ZrCoAs₂ [P4/nmm] by r2SCAN meta-GGA => elastic constant C11 229 GPa, elastic constant C12 86.3 GPa, elastic constant C13 101 GPa, elastic constant C33 210 GPa, elastic constant C44 74.8 GPa, elastic constant C66 78.8 GPa
BaSr₂Ni [Pnna] by r2SCAN meta-GGA => Sr NQCC (absolute value) 23.4 MHz, highest nuclear quadrupole resonance frequency of strontium 3.85 MHz, zz component of the Ni electric-field-gradient tensor in its principal axis system -1.09 ×10²¹ V/m², Ni quadrupolar asymmetry parameter ηQ 0.52, Ni NQCC (absolute value) 4.28 MHz, highest nuclear quadrupole resonance frequency of nickel 2.23 MHz
Rb2NaTiBr6 [C2/m] by r²SCAN+U+rVV10 => electron effective mass 4.20 m0
ilmenite-type CuVO₃ [R3̄], interstitial H atom (Hᵢ) by r²SCAN with HSE06 band edges => emission FWHM at 300 K for hole capture in charge state 0 0.30 eV
NbNiAl₂ [I4̄m2], (100) facet, 5.7 Å film by r2SCAN meta-GGA => electron work function 4.27 eV
PrNi2B2C [I4/mmm] by r2SCAN meta-GGA => elastic constant C11 295 GPa, elastic constant C12 118 GPa, elastic constant C13 138 GPa, elastic constant C33 248 GPa, elastic constant C44 63.8 GPa, elastic constant C66 119 GPa
CaYNi₄In₂ [Pmm2] by r2SCAN meta-GGA => 5p-projected electron count per In site in the occupied bands 2.5, normalized first moment of the occupied In 5p projected density of states about EF -2.61 eV
GaAl₃P₄ [Amm2], neutral vacancy on the P sublattice (V_{P}) (next to 4 Al), 32-atom cell by HSE06 hybrid DFT => calculated largest eigenvalue gap in the neighborhood of the Fermi level 1.258 eV, calculated E_LUMO − E_HOMO 0.361 eV, total spin moment per cell 1 μB, highest spin moment of any atom 0.075 μB
YMg7Cu5 [Imm2] by r2SCAN meta-GGA => interband contribution to ε2 at 3 eV 10, interband contribution to ε2 at 5 eV 3.5
a-Mg₂Pr₂O₅–GaN interface by dielectric-dependent PBE0 (remark: a learned potential made the glass; 4f levels left out) => calculated insulator band gap 5.161 eV
Zn₃BeSe₄ [I4̄2m], vacancy on the Se sublattice (V_{Se}), in the growth that favours it most by r²SCAN with HSE06 band edges => defect formation energy at the valence band maximum (q = +2) -0.48 eV, defect formation energy at the valence band maximum (q = +1) 1.21 eV, defect formation energy at the valence band maximum (q = 0) 2.02 eV, defect formation energy at the valence band maximum (q = -1) 4.69 eV, defect formation energy at the valence band maximum (q = -2) 7.17 eV, defect formation energy at the valence band maximum (q = -3) 10.86 eV
MgLaAu₂Zn₂ [C2/m] by r2SCAN meta-GGA => θD from elastic constants 164.7 K
BaSn₂Bi [Cm] by r²SCAN+rVV10 => principal plasma energy ratio ħω_p,mid/ħω_p,max 0.71, flat-surface solar absorptance 34 %, luminous transmittance in daylight (200 nm film) 0.00 %, −Re(ε)/Im(ε) at a wavelength of 555 nm 0.36, reflectance at 555 nm 61 %, polarization-dependent reflectance difference (555 nm) 19 points
ZrTi2CuN [P4/mmm] by DFT (PBEsol) => frequency of the lowest Γ-point optical mode (negative values denote imaginary frequencies) 104.9 cm-1
Rb₃WO₃F₃ [R3] by HISS => calculated minimum vertical band gap 6.939 eV
HfTi₃N₄ [Pm3̄m], isolated Cu impurity by r2SCAN meta-GGA (remark: it replaces Ti) => enthalpy of solution at saturation 1.91 eV, volume change 0.8 Å³ per solute atom
Zr₅Sn₃B [P6₃/mcm], (101̄0) facet, Sn-terminated, with Zr beneath by r2SCAN meta-GGA => outward relaxation of surface Sn atoms relative to the slab center 0.03 Å
NaRu(CO₃)₂ [R3̄] by r2SCAN meta-GGA => Ru NQCC (absolute value) 219 MHz, highest nuclear quadrupole resonance frequency of ruthenium 65.6 MHz, zz component of the C electric-field-gradient tensor in its principal axis system 2.84 ×10²¹ V/m², C quadrupolar asymmetry parameter ηQ 0.01, zz component of the O electric-field-gradient tensor in its principal axis system 12.5 ×10²¹ V/m², O quadrupolar asymmetry parameter ηQ 0.88
CaPd₇Sb₂ [I4/mmm] by r2SCAN meta-GGA => nearest-neighbour Pd–Sb distance 2.62 Å, nearest-neighbour Ca–Pd distance 2.89 Å
Mg₂Pb₅Se₂Te₅ [R3m] by r2SCAN meta-GGA => calculated minimum vertical band gap 0.629 eV
Mn₁₁Si₅ [Pm3̄m] by r2SCAN meta-GGA => elastic constant C11 289 GPa, elastic constant C12 176 GPa, elastic constant C44 147 GPa
Mg2HgZnSe4 [I-42m] by r²SCAN+rVV10 => electron effective mass 0.16 m0
Sr₂LaGaO₅ [Fmmm], vacancy on the Sr sublattice (V_{Sr}), site 8f at 0.25 0.25 0.25 by r²SCAN with HSE06 band edges (remark: further charges may be stable) => PL FWHM (300 K, electron capture, initial charge -1) 0.65 eV
V₂RhAu [P4/mmm] by r2SCAN meta-GGA => zz component of the V electric-field-gradient tensor in its principal axis system 1.97 ×10²¹ V/m², V quadrupolar asymmetry parameter ηQ 0.11, V NQCC (absolute value) 2.48 MHz, highest nuclear quadrupole resonance frequency of vanadium 0.531 MHz, Rh quadrupolar asymmetry parameter ηQ 0.00
ScCrSi [Pnma] by r2SCAN meta-GGA => maximum sphere-projected spin moment 3.09 μB, relative energy of the lowest-lying non-altermagnetic spin structure (lowest altermagnet taken as zero) -340 meV per magnetic atom
Zr₆C₂NS₃ [C2/m] by r2SCAN meta-GGA => plasma energy ħω_p 3.99 eV, square root of the mean-square Fermi velocity 4.17 ×10⁵ m/s, ρλ 14.1 ×10⁻¹⁶ Ω m², ħω_p,min 1.41 eV, largest principal plasma frequency 4.83 eV, resistivity–mean free path product along the best axis 9.90 ×10⁻¹⁶ Ω m²
W (110) in contact with scheelite-structured BaWO₄ (001) by r²SCAN+rVV10 with HSE06 band edges => Ec − EF at the interface 1.66 eV
TaCo2Al [Fm-3m] by r2SCAN meta-GGA => density of states within about 0.2 eV of the Fermi energy 0.206 states/eV per atom, average electron speed at the Fermi level 4.962 10⁵ m/s, spin polarisation in the vicinity of the Fermi level 100 %, highest spin moment of any atom 1.167 μB; vs experiment: ordered moment 0.75 μB (for Co)
AlZr₄S₈ [F4̄3m] by HSE06 hybrid DFT => calculated band gap Eg 0.00 eV
ScCu4Sn [F-43m] by r2SCAN meta-GGA => plasma energy ħω_p 4.08 eV, square root of the mean-square Fermi velocity 3.81 ×10⁵ m/s, ρλ 12.3 ×10⁻¹⁶ Ω m²
Co₃CuAl₄ [P4/mmm], +2.4% uniaxial strain along [100] by OFR2 => density of states within about 0.2 eV of the Fermi energy 0.436 states/eV per atom
Sc₃Ni₄Sn₂ [P3̄m1] by r2SCAN meta-GGA => D(EF) with spin-orbit interaction 0.65 per eV per atom